LaO12P2STa (space group Cc) was studied in r²SCAN, where its Cv(50 K) equals 61 J/(mol K), its Cv(100 K) equals 131 J/(mol K), its Cv(200 K) equals 219 J/(mol K), its Cv(298 K) equals 277 J/(mol K), its Cv(600 K) equals 364 J/(mol K) and its Cv(1000 K) equals 400 J/(mol K).
Within r²SCAN, B6Co2Mg (space group Immm) is found to have an E above hull of 71 meV per atom, an E_coh of 5.53 eV atom⁻¹, a DOS at EF of 0.19 per eV per atom, a bare linear specific-heat coefficient γb of 3.96 mJ/(mol K²) and a density ρ of 4.58 g/cm³.
AuBa2Ga7 (space group P-4m2) was studied in r²SCAN, where its E above hull equals 23 meV per atom, its E_coh equals 3.27 eV atom⁻¹, its DOS at EF equals 0.35 per eV per atom, its bare linear specific-heat coefficient γb equals 8.3 mJ/(mol K²), its density ρ equals 7.09 g/cm³ and its formation energy E_f calculated with spin–orbit coupling (SOC) equals -0.532 eV atom⁻¹.
Co3Fe (space group P4/mmm) was studied in r²SCAN, where its specific heat capacity at room temperature equals 0.403 J/(g K) and its molar electronic heat capacity Ce equals 2.0 J/(mol K).
Al2RhTa (space group P4/mmm) was studied in r²SCAN, where its E above hull equals 39 meV per atom, its E_coh equals 5.87 eV atom⁻¹, its DOS at EF equals 0.30 per eV per atom, its bare linear specific-heat coefficient γb equals 2.80 mJ/(mol K²), its density ρ equals 9.45 g/cm³ and its formation energy E_f calculated with spin–orbit coupling (SOC) equals -0.720 eV atom⁻¹.
Within r²SCAN, Sr2CeYCu2RuO10 (space group I4mm) is found to have an E above hull of 33 meV per atom, an E_coh of 5.60 eV atom⁻¹, a DOS at EF of 0.04 per eV per atom, a bare linear specific-heat coefficient γb of 1.9 mJ/(mol K²) and a density ρ of 6.28 g/cm³.
Within r²SCAN, Nb4Ge2C (space group Pbam) is found to have an E above hull of 106 meV per atom, an E_coh of 6.39 eV atom⁻¹, a DOS at EF of 0.44 per eV per atom, a bare linear specific-heat coefficient γb of 7.35 mJ/(mol K²) and a density ρ of 7.87 g/cm³.
NiGaSn2O6 (space group R3) was studied in PBEsol+DMFT, where its Sommerfeld coefficient γ equals 7.35 mJ/(mol K²).
Within PBEsol+DMFT, MoIn4 (space group Im-3m) is found to have a Sommerfeld coefficient γ of 1.140 mJ/(mol K²).
hcp Ir (space group P63/mmc) was studied in GGA-PBEsol, where its mean coefficient of linear thermal expansion at room temperature equals 6.335 10⁻⁶/K, its Gruneisen gamma at room temperature equals 2.533, its constant-pressure heat capacity at room temperature equals 25.14 J/(mol K) and its third-law entropy at 298.15 K equals 36.80 J/(mol K). In experiments on Ir (Fm-3m), the linear thermal expansion coefficient is 6.5 10⁻⁶/K (273 to 373 K), the Grüneisen parameter is 1.97, the heat capacity is 25 J/(mol K) (293 K) and the standard entropy is 36 J/(mol K) (298 K).
Sc4Pd2In5 (space group P2/m) was studied in r²SCAN, where its E above hull equals 34 meV per atom, its E_coh equals 3.96 eV atom⁻¹, its DOS at EF equals 0.58 per eV per atom, its bare linear specific-heat coefficient γb equals 15.1 mJ/(mol K²) and its density ρ equals 6.84 g/cm³.
FeZn3 (space group P6_3/mmc) was studied in r²SCAN, where its E above hull equals 24 meV per atom, its E_coh equals 2.27 eV atom⁻¹, its DOS at EF equals 0.31 per eV per atom, its bare linear specific-heat coefficient γb equals 2.96 mJ/(mol K²) and its density ρ equals 7.98 g/cm³.
Ba2CuIr3O12 (space group P-1) was studied in r2SCAN+U, where its E above hull equals 29 meV per atom, its DOS at EF equals 0.31 per eV per atom, its bare linear specific-heat coefficient γb equals 13.1 mJ/(mol K²), its density ρ equals 7.89 g/cm³ and its formation energy E_f calculated with spin–orbit coupling (SOC) equals -1.426 eV atom⁻¹.
Within r²SCAN, FePt6Zn (space group P4/mmm) is found to have an E above hull of 0.0 meV per atom, an E_coh of 5.37 eV atom⁻¹, a DOS at EF of 0.77 per eV per atom, a bare linear specific-heat coefficient γb of 14.56 mJ/(mol K²), a density ρ of 18.23 g/cm³ and a formation energy E_f calculated with spin–orbit coupling (SOC) of -0.321 eV atom⁻¹.
Within r2SCAN+rVV10, Ce3NaRb4Se8 (space group R-3m) is found to have an E above hull of 16 meV per atom, an E_coh of 4.22 eV atom⁻¹, a DOS at EF of 0.93 per eV per atom, a bare linear specific-heat coefficient γb of 34.9 mJ/(mol K²) and a density ρ of 4.64 g/cm³.
Within r²SCAN, BaCaF2 (space group R-3m) is found to have an E above hull of 65 meV per atom, an E_coh of 4.59 eV atom⁻¹, a DOS at EF of 0.14 per eV per atom, a bare linear specific-heat coefficient γb of 1.28 mJ/(mol K²) and a density ρ of 3.40 g/cm³.
Within r2SCAN+rVV10, BaIn2S2Se2 (space group Cccm) is found to have a Cv(50 K) of 67.9 J/(mol K), a Cv(100 K) of 118.3 J/(mol K), a Cv(200 K) of 154.7 J/(mol K), a Cv(298 K) of 165.2 J/(mol K), a Cv(600 K) of 172.2 J/(mol K) and a Cv(1000 K) of 173.6 J/(mol K).
ScV4W (space group F-43m) was studied in PBEsol+DMFT, where its Sommerfeld coefficient γ equals 43.296 mJ/(mol K²).
Within r2SCAN+U, Al4Cr2O9 (space group P-3c1) is found to have a phonon entropy at 50 K of 2 J/(mol K), a phonon entropy at 100 K of 16 J/(mol K), a phonon entropy at 200 K of 86 J/(mol K), a phonon entropy at 298 K of 168 J/(mol K), a phonon entropy at 600 K of 375 J/(mol K) and a phonon entropy at 1000 K of 552 J/(mol K).
Within r2SCAN, harmonic, Ge2O12ReTb3 (space group C2/c) (element: Ge) is found to have an ω_upper/ω_lower of the lowest phonon gap (r2SCAN, 1 if none) of 1.14, a r2SCAN ZPE of 71.1 meV per atom, a r²SCAN-calculated S_vib at 298 K of 347 J/(mol K), a germanium phonon band centre ωav (r2SCAN) of 296 cm^-1, a mean force constant of Ge (r2SCAN) of 534 N/m and an RMS displacement of Ge along one axis at 0 K (r2SCAN) of 0.0337 angstrom.
Within r2SCAN+rVV10, Na2Se3U (space group C2/m) is found to have an E above hull of 0.0 meV per atom, an E_coh of 4.26 eV atom⁻¹, a DOS at EF of 0.17 per eV per atom, a bare linear specific-heat coefficient γb of 2.46 mJ/(mol K²), a density ρ of 5.61 g/cm³ and a formation energy E_f calculated with spin–orbit coupling (SOC) of -1.536 eV atom⁻¹.
Within GGA-PBEsol, Al2GaInSb4 (space group P-4m2) is found to have a lowest zone-center optical phonon frequency (negative if imaginary) of 38.28 cm^-1, a mean coefficient of linear thermal expansion at room temperature of 4.910 10⁻⁶/K, a Gruneisen gamma at room temperature of 0.580, a constant-pressure heat capacity at room temperature of 187.76 J/(mol K) and a third-law entropy at 298.15 K of 299.68 J/(mol K).
Within r²SCAN, CoIr3 (space group Pmmn) is found to have an E above hull of 36 meV per atom, an E_coh of 6.49 eV atom⁻¹, a DOS at EF of 0.85 per eV per atom, a bare linear specific-heat coefficient γb of 8.00 mJ/(mol K²), a density ρ of 19.5 g/cm³ and a formation energy E_f calculated with spin–orbit coupling (SOC) of 0.032 eV atom⁻¹.
CdMnPdTi (space group Pmmm) ((010) in-plane biaxial strain of -1.5%) was studied in PBEsol+DMFT, where its Sommerfeld coefficient γ equals 43.04 mJ/(mol K²).
Within r²SCAN, Au2Sn3Sr (space group C2/m) is found to have an E above hull of 66 meV per atom, an E_coh of 3.49 eV atom⁻¹, a DOS at EF of 0.33 per eV per atom, a bare linear specific-heat coefficient γb of 4.62 mJ/(mol K²), a density ρ of 8.94 g/cm³ and a formation energy E_f calculated with spin–orbit coupling (SOC) of -0.431 eV atom⁻¹.
HoPdZn (space group P-62m) was studied in r²SCAN, where its E above hull equals 13 meV per atom, its DOS at EF equals 0.68 per eV per atom, its bare linear specific-heat coefficient γb equals 4.80 mJ/(mol K²) and its density ρ equals 9.77 g/cm³.
F5O2Pd (space group P1) (-2.4% [001] uniaxial strain) was studied in PBEsol+DMFT, where its Sommerfeld coefficient γ equals 34.208 mJ/(mol K²).
Within r2SCAN+rVV10, Ge14.29Sb28.57Te57.14 glass (at.%) (remark: a learned potential made the glass) is found to have a vibrational entropy at 300 K of 5.94 k_B per atom and a ZPE of 17.7 meV per atom.
Within r2SCAN with the coupling to phonons, C40 Ge2Nb is found to have an electronic specific heat coefficient γ calculated with r2SCAN of 6.84 mJ/(mol K²). In the lab, it shows a Sommerfeld coefficient of 7.35 mJ/(mol K²) (by heat capacity, on a single crystal).
Ba8IrPd3 (space group C222) was studied in r²SCAN, where its E above hull equals 15 meV per atom, its E_coh equals 3.37 eV atom⁻¹, its DOS at EF equals 0.57 per eV per atom, its bare linear specific-heat coefficient γb equals 16.2 mJ/(mol K²), its density ρ equals 4.92 g/cm³ and its formation energy E_f calculated with spin–orbit coupling (SOC) equals -0.376 eV atom⁻¹.
Within r²SCAN, FNaO4PY (space group C2/m) is found to have a phonon entropy at 50 K of 9.6 J/(mol K), a phonon entropy at 100 K of 41.6 J/(mol K), a phonon entropy at 200 K of 106.4 J/(mol K), a phonon entropy at 298 K of 159.2 J/(mol K), a phonon entropy at 600 K of 273.6 J/(mol K) and a phonon entropy at 1000 K of 368.8 J/(mol K).
Within PET-MAD, harmonic, on a structure that the potential relaxed and DFT didn't, Cu2CoSe3 (space group P63/mmc) is found to have an ω_upper/ω_lower of the lowest phonon gap (MLIP, 1 if none) of 1, a zero-point energy from a machine-learned potential of 31.6 meV per atom and a S_vib (298 K, MLIP) of 202.8 J/(mol K).